Simulation summary

Measurements on In3U (Pm-3m) find a volume of 24.35 Å³/atom (diffraction). According to DFT-r2SCAN, L12 In3U has an atomic volume of 24.8 Å³ per atom.
According to PET-OMAD-S (machine-learned potential), ordered Sn0.4375Si0.5625 (R3m) has an atomic volume of 25.8 Å³ per atom.
As measured, CrO2 (P42/mnm) has a volume of 9.50 Å³/atom (diffraction). According to DFT-HSE06, CaF2-type CrO2 has an atomic volume of 8.4 Å³ per atom.
At the DFT-r2SCAN level, SrMgAg (Pnma) shows an atomic volume of 27.8 Å³ per atom.
According to MACE-MPA-0 (machine-learned potential), ordered Ta0.25Nb0.75Co2Ga (Pm-3m) has an atomic volume of 13.1 Å³ per atom.
At the DFT-PBEsol level, Pd10Au2SeS (I4/mmm) (+1% uniaxial strain along [001]) shows an atomic volume of 15.5 Å³ per atom.
According to DFT-r2SCAN, AuRu2Ti3 (P4/mmm) has an atomic volume of 15.3 Å³ per atom.
At the DFT-HSE06 level, OsMg2TlO6 (P-31c) shows an atomic volume of 11.9 Å³ per atom.
At the r2SCAN+U level, HfCoLa2O6 (P2_1/c) shows an atomic volume of 13.3 Å³ per atom.
At the DFT-r2SCAN level, TaNaTe2 (P6_3/mmc) shows an atomic volume of 25.2 Å³ per atom.
At the r2SCAN+rVV10 level, ordered PbGe0.25Sn0.75 (Amm2) shows an atomic volume of 36.2 Å³ per atom.
At the DFT-r2SCAN level, ZrMg2Sc2 (I4/mmm) shows an atomic volume of 23.5 Å³ per atom.
According to MS0, D022 Al3Nb has an atomic volume of 15.8 Å³ per atom.
At the SevenNet-l3i5+D3(BJ) (machine-learned potential) level, ordered Sr0.5Ca0.5Mg2Al2N4 (P1) (biaxially strained by +1.5% in the (001) plane) shows an atomic volume of 12.3 Å³ per atom.
According to DFT-r2SCAN, Cu3PTe2S2 (Pmn21) has an atomic volume of 21.2 Å³ per atom.
According to DFT-r2SCAN, Au4PdY5 (P4/mmm) has an atomic volume of 22.7 Å³ per atom.
At the DFT-r2SCAN level, BeSnP2 (I-42d) shows an atomic volume of 19.9 Å³ per atom.
At the DFT-r2SCAN level, Hf5Te4 (I4/m) shows an atomic volume of 24.2 Å³ per atom.
At the DFT-r2SCAN level, HfTiO4 (P2/c) shows an atomic volume of 11.1 Å³ per atom.
According to DFT-r2SCAN, PdCd3Ca3O8 (R-3m) has an atomic volume of 13.7 Å³ per atom.
At the r2SCAN+rVV10 level, Ge2TaSe4 (C2/m) shows an atomic volume of 22.8 Å³ per atom.
According to rVV10, LaTeCl (Pmmn) has an atomic volume of 37.5 Å³ per atom.
At the DFT-r2SCAN level, Ru2BaGe2 (Fddd) (under 3 GPa) shows an atomic volume of 21.0 Å³ per atom.
According to DFT-PBEsol, Pd9Ni2Te (P4/mmm) has an atomic volume of 14.6 Å³ per atom.